Computed values

Formula, Space group, Case, Method, Remark, Result, lab value
BaCuFTe, "P4/nmm, #129", at the lattice parameters of BaCuSeF, PBE0, -, calculated smallest direct gap 2.417 eV, unstrained BaCuFTe (P4/nmm): band gap = 2.3 eV
TaMnIrAl, F-43m, -0.75% uniaxial strain along [111], HSE06, -, "calculated smallest direct gap 1.427 eV; energy relative to the unstrained cell 1.053 meV/atom; uniaxial stress, positive in tension -3.249 GPa", -
AgLiO4Sr2, "P4/mmm, #123", -, B3PW91, -, calculated smallest direct gap 2.642 eV, -
Rb2TlI3, Immm, -0.75% biaxial strain in the (001) plane, evGW0@r2SCAN, -, calculated smallest direct gap 5.677 eV, -
ordered AgAlS1.5Se0.5, "C2, #5", -, M06-SX, -, calculated smallest direct gap 3.123 eV, -
KSbSr, "P63/mmc, #194", -, HSE12, -, calculated smallest direct gap 1.244 eV; hole mass (harmonic mean over directions) 0.183 m_e, -
LaO6Sr2Ta, "C2/m, #12", -, DD-r2SCANH, -, calculated smallest direct gap 6.294 eV, -
Cs2NaO4Sb, "I-4, #82", -, LDA, -, calculated smallest direct gap 2.703 eV, -
Br2GeLa2, "P-3m1, #164", -, GW (G0W0 from HSE06), -, calculated smallest direct gap 0.945 eV, -
BrClH2K4, "P2/m, #10", P = 4 GPa, evGW0@r2SCAN, -, calculated smallest direct gap 7.439 eV, -
cotunnite (plumbous chloride), "Pnma, #62", -, HSE06, -, calculated smallest direct gap 5.048 eV; hole mass (harmonic mean over directions) 1.671 m_e, "band gap = 4.86 eV (orthorhombic, 5 K, from n=1 and n=2 excitons, assumed hydrogenic, exciton series)"
MgWS4, P2/c, -3% biaxial strain in the (100) plane, HSE06, -, "calculated smallest direct gap 0.583 eV; energy relative to the unstrained cell 13.68 meV/atom; mean in-plane stress, positive in tension -3.615 GPa", -
Ga2HgS2Se2, "C2, #5", P = 3 GPa, HSE06, -, calculated smallest direct gap 2.266 eV, -
ordered PbMg0.5Zn0.5S2, "Pm, #6", at the lattice parameters of Pb2MgZnSe4, WC, "doubtful: a control may not isolate what it is meant to, or may not be quite as described", calculated smallest direct gap 2.009 eV, -
F6Fr3Lu, "I4/m, #87", -, HSE12s, -, calculated smallest direct gap 7.879 eV, -
C6H6N2OS2, P21, at 2 GPa, DD-PBE0, -, calculated smallest direct gap 3.430 eV, -
AsPZn, "I212121, #24", at the lattice parameters of CdAsP, HSE06, -, calculated smallest direct gap 1.575 eV, -
Be2CdS2Se, "Imm2, #44", "ε = +1.6% along [100], all other strain components zero", HSE06, -, calculated smallest direct gap 2.822 eV, -
BaSrPb, P4/nmm, -, GW (G0W0 from r2SCAN), -, calculated smallest direct gap 0.557 eV, -
INa2O6Sc, "R-3, #148", -, HSE06, -, calculated smallest direct gap 4.498 eV, -
krypton (Kr), "Im-3m, #229", -, MVS, -, calculated smallest direct gap 9.005 eV, Kr (Fm-3m): band gap = 11.6 eV (exciton series limit in absorption and reflection)
AgCl6Cs2Ir, "P-3m1, #164", -, GW (G0W0 from HSE06), -, calculated smallest direct gap 4.816 eV, -
C5PbSi4, "I-4m2, #119", -, HSE06, -, calculated smallest direct gap 1.700 eV, -
Ba2CdO6Se, "Fm-3m, #225", -, sX-LDA, -, calculated smallest direct gap 1.599 eV; median energy of the optical transitions 10.14 eV, -